Computed values

In experiments on K2SiF6 (Fm-3m), the optical gap is 9.6 eV (powder, 7.3 K, exciton peak in synchrotron VUV luminescence excitation spectrum).
Task: estimate the HSE06 hybrid DFT result for hieratite (potassium hexafluorosilicate).
Answer: calculated band gap 9.93 eV

Q: What does an optimally tuned hybrid give for LiCaP [P4/nmm, tetragonal]?
A: The calculated band gap is 2.06 eV.

Q: What does HSE06 hybrid DFT give for BaSrCe<sub>2</sub>O<sub>6</sub> [P2<sub>1</sub>/m, monoclinic]?
A: The calculated band gap is 4.17 eV.

Q: What does WC give for NaNCO [R3m] (+2.4% biaxial strain in the (0001) plane)?
A: The calculated band gap is 4.51 eV.

Q: What does HSE06@PBE give for GeHf2N4 [P21/m]?
A: The calculated band gap is 2.80 eV.

Experimentally, AgAlO2 (β, cristobalite type) has a band gap of 2.83 eV.
Task: estimate the HSE06@PBE result for 2H delafossite silver aluminate.
Answer: calculated band gap 2.86 eV

Task: estimate the DD-r²SCANH with spin-orbit coupling result for CaAl<sub>2</sub>ThO<sub>6</sub> [R32, rhombohedral].
Answer: calculated band gap 7.68 eV

When BiSnSbO6 (cubic pyrochlore, Fd-3m) is measured, the band gap is 2.83 eV (powder, UV-vis diffuse reflectance).
Q: What does HSE06 hybrid DFT give for BiSnSbO6 [P312]?
A: The calculated band gap is 3.49 eV.

Experimentally, unstrained MgO (magnesia, Fm-3m) has a band gap of 7.8 eV.
Task: estimate the GW (G₀W₀@PBE) result for MgO [Fm-3m] (-0.5% biaxial strain in the (001) plane).
Answer: calculated band gap 7.23 eV

In experiments on NaF (Fm-3m), the band gap is 11.5 eV.
Task: estimate the GW (G₀W₀@PBE) result for rock-salt NaF [Fm-3m].
Answer: calculated band gap 10.63 eV

Task: estimate the r²SCAN+rVV10 result for Y2RuGa [P4/mmm].
Answer: calculated band gap 0.00 eV

Task: estimate the PBE0 result for InI (indium(I) iodide) [Cmcm, orthorhombic] (at p = 1 GPa).
Answer: calculated band gap 1.70 eV

In the lab, unstrained BeS (F-43m) shows a band gap of 5.5 eV.
Q: What does HSE06 hybrid DFT give for B3 beryllium sulfide (+2.4% [111] uniaxial strain)?
A: The calculated band gap is 4.08 eV.

Task: estimate the r2SCAN meta-GGA result for Li<sub>2</sub>PtGa [P4<sub>2</sub>/mmc, tetragonal] (without spin polarization).
Answer: calculated band gap 0.00 eV

In experiments on MgSe (zincblende, F-43m), the band gap is 4.0 eV.
Task: estimate the GW (G₀W₀@PBE) result for B4 magnesium selenide.
Answer: calculated band gap 4.14 eV

Task: estimate the r2SCAN meta-GGA result for CdZn(SCN)<sub>4</sub> (zinc cadmium thiocyanate) [C2, monoclinic].
Answer: calculated band gap 4.39 eV

Task: estimate the r2SCAN meta-GGA result for VO [P63/mmc].
Answer: calculated band gap 1.67 eV

Q: What does r2SCAN meta-GGA give for CuBeP [F-43m, cubic]?
A: The calculated band gap is 0.89 eV.

Q: What does r2SCAN meta-GGA give for ZrFeAs [Pnma]?
A: The calculated band gap is 0.00 eV.

Q: What does HSE06 hybrid DFT give for AgGaBr4 [I41/a]?
A: The calculated band gap is 3.71 eV.

Task: estimate the GW (G₀W₀@r²SCAN) result for SrHfN<sub>2</sub> [P4/nmm, tetragonal] (start: r²SCAN).
Answer: calculated band gap 2.86 eV

Q: What does DFT (PBEsol) give for ordered K<sub>0.25</sub>Na<sub>0.75</sub>Br [Pm-3m, cubic]?
A: The calculated band gap is 3.91 eV.

Task: estimate the DD-r²SCANH with spin-orbit coupling result for delafossite CuBO<sub>2</sub>.
Answer: calculated band gap 2.92 eV

Task: estimate the DD-r²SCANH with spin-orbit coupling result for LaSeI [R-3m].
Answer: calculated band gap 3.91 eV

Q: What does HSE06 hybrid DFT give for PbBiReO7 [P-3]?
A: The calculated band gap is 3.26 eV.

Q: What does r2SCAN meta-GGA give for Y<sub>2</sub>Au [Pnma, orthorhombic]?
A: The calculated band gap is 0.00 eV.

Task: estimate the GW (G₀W₀@HSE06) result for K<sub>3</sub>Ba(C<sub>2</sub>)(CN)<sub>3</sub> [Amm2, orthorhombic].
Answer: calculated band gap 5.67 eV

Task: estimate the DFT (PBEsol) result for Pb<sub>6</sub>Te<sub>5</sub>I<sub>2</sub> [P1, triclinic].
Answer: calculated band gap 0.98 eV

Task: estimate the HSE06 hybrid DFT result for CsAlGeSe<sub>4</sub> [I-4, tetragonal].
Answer: calculated band gap 3.15 eV

Q: What does r²SCANh give for SrAl<sub>2</sub>Ge<sub>2</sub> [P-3m1, trigonal]?
A: The calculated band gap is 0.17 eV.

In experiments on LaNbO4 (monoclinic fergusonite, C2/c), the band gap is 4.35 eV (powder, UV-vis diffuse reflectance).
Task: estimate the HSE06 hybrid DFT result for LaNbO<sub>4</sub> (lanthanum niobate) [I4<sub>1</sub>/a, tetragonal].
Answer: calculated band gap 5.78 eV

Task: estimate the DFT (PBEsol) result for MgZnSSe [Pmm2, orthorhombic] ((010) in-plane biaxial strain of +2.4%, no out-of-plane cell relaxation).
Answer: calculated band gap 1.80 eV